Ba2CdSe3 [Pnma] by DFT (r2SCAN) => r2SCAN high-frequency relative permittivity 5.55
ZnTiF6 [Fm-3m] by DFT (r2SCAN) => frequency of the lowest Γ-point optical mode (negative values denote imaginary frequencies) -43.94 1/cm
RaPbZrTiO6 [P4mm] by DFT (r2SCAN) => titanium 3d occupation number per atom 2.0, Ti 3d-band center vs. VBM (occupied states) -3.49 eV, oxygen 2p occupation number per atom 5.0, O 2p-band center vs. VBM (occupied states) -2.38 eV
LaCuGa$_{6}$ [P4/mmm] by DFT (PBEsol) => C$_{33}$ 164.8 GPa, C$_{44}$ 50.26 GPa, VRH Poisson's ratio 0.268, longitudinal sound velocity v$_{l}$ (polycrystalline) 4.529 km s⁻¹, polycrystalline transverse sound velocity 2.550 km s⁻¹, Debye temperature Θ$_{D}$ from the average sound velocity 321.3 K
Sr2Pd6GeBi [C2/m] by DFT (r2SCAN) => ε$_{2}$^inter(3 eV) 9.9, ε$_{2}$^inter(5 eV) 4.4
Y2Ni2Sb [P4/mbm] by DFT (r2SCAN) => DOS(E$_{F}$) 0.61 per eV per atom
Na$_{2}$PbNpBr$_{8}$ [P2/m] by r²SCAN+U => average net Bader charge per Na atom 0.88 e, average net Bader charge per Pb atom 1.24 e, average net Bader charge per Np atom 2.19 e, average net Bader charge per Br atom -0.65 e
Cd$_{0.125}$Mg$_{0.875}$S/Zn$_{0.6875}$Mg$_{0.3125}$S$_{0.1875}$Se$_{0.8125}$ heterostructure, (001) orientation, at the in-plane lattice constant of GaAs by HSE06 with spin–orbit coupling => conduction-band edge of Zn$_{0.6875}$Mg$_{0.3125}$S$_{0.1875}$Se$_{0.8125}$ above that of Cd$_{0.125}$Mg$_{0.875}$S -0.223 eV, valence-band edge of Cd$_{0.125}$Mg$_{0.875}$S above that of Zn$_{0.6875}$Mg$_{0.3125}$S$_{0.1875}$Se$_{0.8125}$ -1.108 eV, theoretical band gap of Cd$_{0.125}$Mg$_{0.875}$S 4.050 eV, theoretical band gap of Zn$_{0.6875}$Mg$_{0.3125}$S$_{0.1875}$Se$_{0.8125}$ 2.719 eV
zinc-blende CdSe, interstitial calcium atom by a hydrogen-like model (on r²SCAN's band mass) (remark: a hydrogen-like estimate) => donor depth below E$_{c}$ 0.02 eV, distance of the deepest charge transition level from the closer band edge 0.06 eV
C7H11CuI2N2 [C2/m] by hybrid DFT (HSE06) => theoretical smallest direct band-gap energy E$_{g}$,dir 2.67 eV, theoretical SOC-corrected band gap 2.55 eV, theoretical minimum direct band gap with spin-orbit coupling 2.56 eV
NiPtSn [P2$_{1}$/m] by DFT (r2SCAN) => nickel 3d occupation number per atom 8.9, barycentre of the filled part of the Ni 3d band referenced to the Fermi energy -1.66 eV, platinum 5d occupation number per atom 9.1, barycentre of the filled part of the Pt 5d band referenced to the Fermi energy -3.48 eV, tin 5s occupation number per atom 1.4, barycentre of the filled part of the Sn 5s band referenced to the Fermi energy -8.35 eV
PtSi$_{15}$C$_{16}$ [Cm] by DFT (r2SCAN) => shear modulus 168 GPa, modulus of elasticity in tension 403 GPa
MgBe$_{2}$As$_{2}$ [P$\bar{3}$m1], hole transport by HSE06 with spin–orbit coupling => Seebeck coefficient S at T = 300 K and doping concentration 1e+18 cm⁻³ 378 μV K⁻¹, Seebeck coefficient S at T = 300 K and doping concentration 1e+19 cm⁻³ 195 μV K⁻¹, Seebeck coefficient S at T = 300 K and doping concentration 1e+20 cm⁻³ 83 μV K⁻¹, Seebeck coefficient S at T = 300 K and doping concentration 1e+21 cm⁻³ 31 μV K⁻¹
SrSiO$_{3}$ [R$\bar{3}$] by DFT (r2SCAN) => frequency of the lowest Γ-point optical mode (negative values denote imaginary frequencies) 144.1 1/cm
Sb$_{3}$Te$_{2}$S [P$\bar{3}$m1] by r²SCAN+rVV10 => quadrupole asymmetry parameter for sulfur 0.00
Co(VO)$_{2}$(PO$_{4}$)$_{2}$ [P2$_{1}$/c] by r²SCAN+U => vibrational free energy F$_{vib}$ at T = 50 K 89 meV/atom, vibrational free energy F$_{vib}$ at T = 100 K 88 meV/atom, vibrational free energy F$_{vib}$ at T = 200 K 82 meV/atom, vibrational free energy F$_{vib}$ at T = 298 K 69 meV/atom, vibrational free energy F$_{vib}$ at T = 600 K -2 meV/atom, vibrational free energy F$_{vib}$ at T = 1000 K -148 meV/atom
Aurivillius-phase CaBi$_{2}$Ta$_{2}$O$_{9}$ [Cmc2$_{1}$], hole transport by r²SCAN with spin–orbit coupling (remark: The holes are so heavy that they may hop rather than move in bands, which the calculation assumes) => Seebeck coefficient S at T = 300 K and doping concentration 1e+18 cm⁻³ 746 μV K⁻¹, Seebeck coefficient S at T = 300 K and doping concentration 1e+19 cm⁻³ 548 μV K⁻¹, Seebeck coefficient S at T = 300 K and doping concentration 1e+20 cm⁻³ 351 μV K⁻¹, Seebeck coefficient S at T = 300 K and doping concentration 1e+21 cm⁻³ 162 μV K⁻¹
Mo$_{5}$N$_{6}$ [P6$_{3}$/mcm] by r²SCAN+rVV10 => total magnetic moment per atom 0.00 μ_B/atom
Mo$_{2}$PtC (10$\bar{1}$0) [P$\bar{3}$m1], 7.5 Å film by r²SCAN+SOC => density of electronic states g(E) within roughly 0.2 eV on either side of the Fermi level 0.616 states/eV per atom
4H-SrMnO$_{3}$ (11$\bar{2}$0) by r²SCAN+U => surface formation energy 1.30 J m-2
Sr2Hf3S8 [C2/m] by r²SCAN+rVV10 => formation energy from the elements -2.02 eV atom⁻¹
orthorhombic-II ZrO$_{2}$ by G0W0 from r²SCAN => theoretical G0W0 band gap to which the spectrum is shifted 4.67 eV, theoretical G₀W₀ quasiparticle band gap 4.67 eV [expt.: ZrO2 (P21/c): band gap = 5.5 eV]
Rh$_{2}$Ir [P$\bar{3}$m1] by DFT (r2SCAN) => quadrupole asymmetry parameter for rhodium 0.00
NaBH$_{4}$ [P4$_{2}$/nmc], missing sodium atom by hybrid DFT (HSE06) => (+1/-1) defect level above the top of the valence band 2.78 eV, (+1/-1) defect level below the bottom of the conduction band 4.83 eV
CdNi₂AuN [#123] by DFT (PBEsol) => density of electronic states g(E) within roughly 0.2 eV on either side of the Fermi level 0.766 states/eV per atom, arithmetic mean of the Voigt and Reuss shear moduli 35.73 GPa, Hill-averaged Young's modulus 99.87 GPa, C$_{11}$ 276.2 GPa, C$_{12}$ 208.8 GPa, C$_{13}$ 108.2 GPa
TiPd$_{4}$In$_{3}$ (001) [Pmmn], slab: large by DFT (r2SCAN) => meta-GGA (r2SCAN) adsorption energy for *O 1.23 eV, DFT-r2SCAN CO adsorption energy -0.62 eV, r2SCAN adsorption energy of O relative to that of CO 1.85 eV
VMnRh$_{6}$ [P4/mmm] by DFT (r2SCAN) => d ln μ/d ln V of the magnetic moment μ 0.69, modulus of hydrostatic compression 244 GPa
Nb$_{2}$MoO$_{6}$ [P2/c] by r²SCAN+U => hull distance 71 meV/atom, calculated density 5.84 g/cm3
SrAl$_{4}$O$_{7}$ [Pmn2$_{1}$] by DFT (r2SCAN) => volume 13.3 Å^3/atom [expt.: SrAl4O7 (C2/c): volume = 13.03 Å³/atom (diffraction)]
Cu$_{2}$HfTe$_{3}$ [C2/m], hole transport by HSE06 with spin–orbit coupling => Seebeck coefficient S at T = 300 K and doping concentration 1e+18 cm⁻³ 369 μV K⁻¹, Seebeck coefficient S at T = 300 K and doping concentration 1e+19 cm⁻³ 182 μV K⁻¹, Seebeck coefficient S at T = 300 K and doping concentration 1e+20 cm⁻³ 56 μV K⁻¹, Seebeck coefficient S at T = 300 K and doping concentration 1e+21 cm⁻³ 29 μV K⁻¹
Au5Ag [P4/mmm], Pt substituting for Ag, 1 in 4 by optPBE-vdW => substitution energy 0.13 eV
Hf2WIrO8 [Cmm2], neutral W-on-Hf antisite (site 1 of 2), 24-atom cell, from the pure elements by DFT (r2SCAN) (remark: doubtful) => E$_{f}$ 5.95 eV